Calculated properties

BaPtBr4 (space group I-4m2, #119) was studied in r²SCAN+rVV10, where its calculated band gap equals 1.74 eV. YCoF6 (space group R-3, #148) was studied in PBEsol+DMFT, where its calculated band gap equals 4.88 eV. KCdSbCl6 (space group P312, #149) was studied in HSE06, where its calculated band gap equals 4.27 eV. Be2TeSe (space group I-42d, #122) was studied in HSE06+D3, where its calculated band gap equals 2.82 eV. 2H-silicon carbide (applied [11-20]–[1-100] shear of +2.4%) was studied in DSH, where its calculated band gap equals 3.32 eV. Experiment gives unstrained SiC (2H, P63mc) a band gap of 3.2 eV. Within HSE06, C10H10BrClN2OS (space group P-1) is found to have a calculated band gap of 3.30 eV. CaFeSn(PO4)3 (space group R3c, #161) was studied in r²SCAN+U, where its calculated band gap equals 2.90 eV. Sc2PdGe2 (space group C2/m, #12) was studied in HSE06, where its calculated band gap equals 0.00 eV. Within HSE06, Zr6N6TeS2 (space group P-31m, #162) is found to have a calculated band gap of 1.09 eV. Within HSE06, MgIr2Ge2 (space group P4/nmm) is found to have a calculated band gap of 0.00 eV. Within HSE06, C3H9AlCl3P (space group P21/m) is found to have a calculated band gap of 6.79 eV. Al2BAs3 (space group Imm2, #44) (applied [001]–[100] shear of +0.75%) was studied in DD-r²SCANH, where its calculated band gap equals 1.47 eV. Within HSE06, CsSrScF6 (space group Imma, #74) is found to have a calculated band gap of 8.44 eV. Within r2SCAN, Mn3Ru (space group Immm, #71) is found to have a calculated band gap of 0.00 eV. Within HISS, α-zinc diphosphide (space group P43212, #96) ((001) biaxial strain, ε = +1%) is found to have a calculated band gap of 2.46 eV. As measured, unstrained ZnP2 (P43212) has a band gap of 2.1 eV (single crystal, indirect gap). LaPt3Au (space group Imm2) was studied in HSE06, where its calculated band gap equals 0.00 eV. Within HSE06, Rb2Mg2W3O12 (space group P213, #198) is found to have a calculated band gap of 6.05 eV. NbW3Se5Te3 (space group P3m1, #156) (-1.5% uniaxial deformation along [0001]) was studied in r²SCAN+rVV10, where its calculated band gap equals 0.00 eV. Cs2PrNpO6 (space group Fm-3m, #225) was studied in r2SCAN (remark: 4f levels left out), where its calculated band gap equals 1.35 eV. Within CAM-B3LYP, Cs2Sb (space group Pnma) (on the r2SCAN+rVV10 structure) is found to have a calculated band gap of 3.22 eV. CsNa2BiF6 (space group R3, #146) was studied in HSE06, where its calculated band gap equals 6.38 eV. Within r²SCAN+rVV10, LaTh2ON3 (space group Pnma, #62) is found to have a calculated band gap of 1.27 eV. Within HSE06, Zn2RuCl8 (space group P-1, #2) is found to have a calculated band gap of 1.84 eV. Within r²SCAN+rVV10, CuInTe2 (space group I-42d) is found to have a calculated band gap of 0.46 eV. Measurements on it find a band gap of 1.06 eV. AgBiCr4O14 (space group I4) was studied in GW (G₀W₀@r²SCAN), where its calculated band gap equals 3.36 eV. C10H8N6 (space group P21) was studied in HSE06, where its calculated band gap equals 3.93 eV. double perovskite LiLa2TaO6 was studied in HSE06, where its calculated band gap equals 5.64 eV. Within HSE06, Tl2PbNi2O6 (space group C2/m, #12) is found to have a calculated band gap of 0.00 eV. Within evGW0@r²SCAN, Pb3PtS7Te (space group R3m, #160) is found to have a calculated band gap of 1.30 eV. Sr3Ga2O6 (space group R-3) was studied in r²SCANh, where its calculated band gap equals 4.28 eV. Li7Ge2 (space group Cmmm, #65) was studied in r2SCAN, where its calculated band gap equals 0.00 eV. Within HSE06, KTlOsF6 (space group C2, #5) is found to have a calculated band gap of 2.25 eV.